DFT results

alpha-bismuth iron oxide by DFT (PBE) (remark: not the ground state) → V/N 12.5 A^3/atom; vs expt.: volume = 12.48 Å³/atom (diffraction)